Calculated properties

1. tetragonal titanium tantalum germanide (TiTaGe) (P4/nmm): PBEsol+DMFT electronic heat capacity coefficient γ 4.926 mJ/(mol K²)
2. Li3CuCl6 (R3): PBEsol+DMFT electronic heat capacity coefficient γ 62.48 mJ/(mol K²)
3. monoclinic titanium tantalum aluminum nitride (Ti4Ta2Al3N3) (C2/c): DFT (r2SCAN) energy above hull 75 meV/atom, cohesive energy 6.11 eV/atom, states at Fermi level 0.29 per eV per atom, unenhanced Sommerfeld coefficient 8.3 mJ/(mol K²), density 7.04 g/cm³, formation energy with spin-orbit coupling -1.126 eV/atom
4. trigonal titanium scandium oxide (Ti6Sc2O) (P-3m1): PBEsol+DMFT electronic heat capacity coefficient γ 22.383 mJ/(mol K²)
5. rhombohedral intermetallic Sc3Hg4Cd (R-3m): DFT (r2SCAN) energy above hull 0.0 meV/atom, cohesive energy 2.29 eV/atom, states at Fermi level 0.53 per eV per atom, unenhanced Sommerfeld coefficient 10.00 mJ/(mol K²), density 10.26 g/cm³, formation energy with spin-orbit coupling -0.474 eV/atom
6. Na4NpO5 (I4/m): DFT (r2SCAN) vibrational entropy (50 K) 14 J/(mol K), vibrational entropy (100 K) 54 J/(mol K), vibrational entropy (200 K) 147 J/(mol K), vibrational entropy (298 K) 223 J/(mol K), vibrational entropy (600 K) 380 J/(mol K), vibrational entropy (1000 K) 504 J/(mol K) [lab value: standard entropy = 247.5 J/(mol K) (polycrystal, 298.15 K, integration of low-temperature relaxation calorimetry)]
7. tetragonal scandium iridium indium silicide (Sc2Ir5InSi2) (P4/mbm): DFT (r2SCAN) energy above hull 9 meV/atom, cohesive energy 6.44 eV/atom, states at Fermi level 0.26 per eV per atom, unenhanced Sommerfeld coefficient 6.1 mJ/(mol K²), density 12.91 g/cm³, formation energy with spin-orbit coupling -0.872 eV/atom
8. amorphous Se59Si41: r2SCAN+rVV10 (remark: a learned potential made the glass) vibrational entropy at 300 K 3.91 k_B per atom, zero-point energy 42.1 meV/atom
9. trigonal barium bismuth oxide (BaBi2O6) (P-31m): DFT (r2SCAN) isochoric heat capacity (50 K) 46.8 J/(mol K), isochoric heat capacity (100 K) 90.9 J/(mol K), isochoric heat capacity (200 K) 149.4 J/(mol K), isochoric heat capacity (298 K) 180.9 J/(mol K), isochoric heat capacity (600 K) 211.5 J/(mol K), isochoric heat capacity (1000 K) 219.6 J/(mol K)
10. orthorhombic intermetallic La5In2Sn2 (Cmce): DFT (r2SCAN) energy above hull 73 meV/atom, cohesive energy 4.15 eV/atom, states at Fermi level 0.90 per eV per atom, unenhanced Sommerfeld coefficient 18.99 mJ/(mol K²), density 6.33 g/cm³, formation energy with spin-orbit coupling -0.718 eV/atom
11. hexagonal intermetallic ScAuIn (P-62m): DFT (r2SCAN) energy above hull 5 meV/atom, cohesive energy 4.03 eV/atom, states at Fermi level 0.22 per eV per atom, unenhanced Sommerfeld coefficient 1.56 mJ/(mol K²), density 9.68 g/cm³, formation energy with spin-orbit coupling -0.770 eV/atom
12. tetragonal intermetallic Sn3Bi (P4/mmm): r2SCAN+rVV10 energy above hull 95 meV/atom, cohesive energy 3.14 eV/atom, states at Fermi level 0.57 per eV per atom, unenhanced Sommerfeld coefficient 5.36 mJ/(mol K²), density 7.94 g/cm³, formation energy with spin-orbit coupling 0.101 eV/atom
13. HgCd4Se5 (R3m): r2SCAN+rVV10 isochoric heat capacity (50 K) 116 J/(mol K), isochoric heat capacity (100 K) 190 J/(mol K), isochoric heat capacity (200 K) 231 J/(mol K), isochoric heat capacity (298 K) 241 J/(mol K), isochoric heat capacity (600 K) 247 J/(mol K), isochoric heat capacity (1000 K) 249 J/(mol K)
14. trigonal intermetallic Pt2ZnIn2 (P-3m1): DFT (r2SCAN) energy above hull 30 meV/atom, cohesive energy 4.11 eV/atom, states at Fermi level 0.28 per eV per atom, unenhanced Sommerfeld coefficient 3.35 mJ/(mol K²), density 12.25 g/cm³, formation energy with spin-orbit coupling -0.561 eV/atom
15. triclinic CuCoB2O5 (P-1): PET-OMat, harmonic, at constant volume, on a structure that the potential relaxed and DFT didn't harmonic heat capacity at 298 K by a learned potential 145.8 J/(mol K)
16. monoclinic barium magnesium fluoride (Ba2Mg3F10) (C2/m): DFT (r2SCAN) vibrational entropy (50 K) 28 J/(mol K), vibrational entropy (100 K) 100 J/(mol K), vibrational entropy (200 K) 248 J/(mol K), vibrational entropy (298 K) 366 J/(mol K), vibrational entropy (600 K) 604 J/(mol K), vibrational entropy (1000 K) 790 J/(mol K)